Simulation summary

NbO(AsO4) (P4/n, No. 85), As_i | r2SCAN with HSE06 band edges (remark: further charges may be stable) | transition level ε(3+/5+) measured from the VBM: 2.39 eV | transition level ε(3+/5+) measured down from the CBM: 2.44 eV | transition level ε(+/3+) measured from the VBM: 3.52 eV | transition level ε(+/3+) measured down from the CBM: 1.32 eV
SrSc2S4 (Pnma) | DFT (r2SCAN) | elastic modulus c11: 125 GPa | elastic modulus c12: 38.3 GPa | elastic modulus c13: 47.7 GPa | elastic modulus c22: 144 GPa | elastic modulus c23: 50.2 GPa | elastic modulus c33: 138 GPa
Ta4Rh5, (100) thin film, ~8 Å slab cut parallel to the {110} planes of the cubic parent structure | MS-PBEl | work function Φ: 4.07 eV
CsTiSe2S (P-1) | r2SCAN+rVV10 | distance to the convex hull: 4 meV per atom | atomization energy per atom: 4.22 eV/atom | theoretical density: 4.08 g/cm3
orthorhombic GeAsSe(001)/ferroelectric orthorhombic HfO2(100) stack | r2SCAN+rVV10 with HSE06 band edges | ΔE_v (film relative to the substrate): 1.95 eV | ΔE_c (film relative to the substrate): -1.82 eV
Mo2C (P-31m), (10-10) surface, 4.5 Å film | r2SCAN+SOC | density of states within about 0.2 eV of the Fermi energy: 0.926 states/eV per atom
Nb12Zn3Al (Pmmm, No. 47) | DFT (r2SCAN) | electric field gradient V_zz at Al: -0.09 ×10²¹ V/m² | Al quadrupolar asymmetry parameter η_Q: 0.30 | modulus of the aluminum nuclear quadrupole coupling e²Qq/h: 0.308 MHz | highest NQR transition frequency for Al: 0.091 MHz
CdAlAsO (Pca2_1, No. 29) | MACE-MPA-0+D3(BJ) (machine-learned potential) | shear modulus (VRH average): 17.48 GPa | polycrystalline Young's modulus (Hill): 48.96 GPa | maximum zone-centre vibrational frequency of the computational cell: 631.7 1/cm | Poisson's ratio from the Hill-averaged bulk and shear moduli: 0.400 | isotropic aggregate V_P: 4.543 km/s | transverse sound velocity v_t of the polycrystalline aggregate: 1.853 km/s
Cs2(UO2)2(SO4)3 (P-421m) | DFT (r2SCAN) | distance to the convex hull: 0.0 meV per atom | atomization energy per atom: 5.21 eV/atom | theoretical density: 4.73 g/cm3 | formation energy E_f calculated with spin–orbit coupling (SOC): -2.321 eV/atom; vs experimental value: density = 4.74 g/cm³ (experimental density)
Ba2OI2 (Ibam, No. 72), T = 600 K | r2SCAN+rVV10 | phonon thermal conductivity in the a direction inside one 100 nm grain: 0.34 W/(m·K) | phonon thermal conductivity in the b direction inside one 100 nm grain: 0.36 W/(m·K) | lattice contribution to the thermal conductivity along c within one grain of size 100 nm: 0.82 W/(m·K)
orthorhombic GeS(001)/α-GaF3(01-12) stack | r2SCAN+rVV10 with HSE06 band edges | ΔE_v (film relative to the substrate): 6.62 eV | ΔE_c (film relative to the substrate): 0.54 eV
Al4Si2O8(OH)F3 (Pc, No. 7) | hybrid DFT (HSE06) | calculated minimum direct band gap: 7.86 eV | calculated band gap including spin-orbit coupling: 7.86 eV
MnFeNiSn (F-43m, No. 216) | DFT (r2SCAN) | density of states at the Fermi energy including spin-orbit interaction: 0.44 per eV per atom
Sc2Zr3Sn4 (P2_1/c, No. 14) | DFT (r2SCAN) | volume per atom: 23.4 Å^3/atom
NaSnAs (P3m1, No. 156) | PET-MAD-S 1.6 (machine-learned potential) (remark: without LO-TO splitting) | top zone-centre optical mode: 220 1/cm
bromoform (CHBr3) (P6_3, No. 173), under 4 GPa | rVV10 | calculated energy band gap: 2.99 eV
Ca6SnO8 (Fm-3m, No. 225), Cl_O, reduced coordinates (0.22, 0, 0), position 24e | r2SCAN with HSE06 band edges (remark: further charges may be stable) | E_ZPL (hole capture, initial charge -1): 3.74 eV | lattice relaxation energy for hole capture by the -1 charge state: 1.21 eV | average phonon energy for hole capture in charge state -1: 46 meV | lower limit on the Huang–Rhys factor for hole capture by a center of charge -1: 26.1 | classical energy barrier for hole capture by multiphonon emission at charge -1: 1.33 eV | luminescence peak if a centre of charge -1 captures a hole radiatively: 2.53 eV
Nd(ClO4)3 (P6_3/m, No. 176) | DFT (r2SCAN) | electric field gradient V_zz at Cl: -3.11 ×10²¹ V/m² | Cl quadrupolar asymmetry parameter η_Q: 0.02 | modulus of the chlorine nuclear quadrupole coupling e²Qq/h: 6.14 MHz | highest NQR transition frequency for Cl: 3.07 MHz
C18H12F4I2N2 (P-1) | hybrid DFT (HSE06) | calculated energy band gap: 4.30 eV
bixbyite In2O3 | DFT (r2SCAN) | volume per atom: 13.1 Å^3/atom; vs experimental value: volume = 12.94 Å³/atom (diffraction)
non-crystalline Sn20.5Zn7.9Si7.6O64 | r2SCAN+rVV10 (remark: a learned potential made the glass) | density (d): 5.415 g/cm3 | elastic modulus: 108 GPa | average coordination number of the cations: 5.12 | bond length averaged over all bonds: 1.975 Å | formation energy relative to the pure elements: -1.97 eV/atom
CaMg3P2N6 (P1, No. 1) | HISS+SOC | calculated min. direct gap: 6.179 eV
argyrodite-type Ag7AsS6 | revPBE+D3 | heat of formation: -0.06 eV/atom; vs experimental value: formation enthalpy = -0.1495 eV/atom (powder, 298 K, EMF with solid electrolyte)
CaLaPtGe2 (C2/m), neutral Ge vacancy, site 4i at 0.5 0 0.11, Ge-rich | DFT (r2SCAN) | unrelaxed formation energy E_f: 2.33 eV | ΔM_net: 0.0 μ_B
Pd6SnTeS (I4mm) | DFT (r2SCAN) | density of states at the Fermi level: 0.51 per eV per atom
Gd2Si2O7 (P2_1/c, No. 14), paired Gd-on-Si and Si-on-Gd antisites, charge: 0 | DFT (r2SCAN) (remark: ends as another defect, in which an exchanged atom lies far from the site that it was given) | formation energy of a close antisite pair: 4.79 eV
CGe2Si5 (I-42m, No. 121), [110], [001] shear strain component = +2.25% | DFT-PBEsol | lowest zone-centre optic mode frequency (negative when imaginary): 136.0 1/cm
Sc8RuAg2 (C2/m) | DFT (r2SCAN) | elastic modulus c44: 41.8 GPa | elastic modulus c55: 27.2 GPa | elastic modulus c66: 43.5 GPa | elastic modulus c15: -1.0 GPa | elastic modulus c25: 2.7 GPa | elastic modulus c35: -1.0 GPa
AgBiTe2 (R-3m, No. 166) | HSE06 + SOC | conduction-band effective mass: 0.18 m_e
CaNi4Sn12 (Im-3) | DFT (r2SCAN) | imaginary part of the interband dielectric function at 3 eV: 15 | imaginary part of the interband dielectric function at 5 eV: 5.0
LiBaInCl6 (P312, No. 149), Cl_i (q = 0), 27-atom host supercell | WC | calculated widest DOS gap near the Fermi level E_F: 2.011 eV | calculated HOMO-LUMO energy gap ΔE_HL: 0.722 eV
MnGeN2 (Pmc21) | DFT (r2SCAN) | heat of formation: -0.39 eV/atom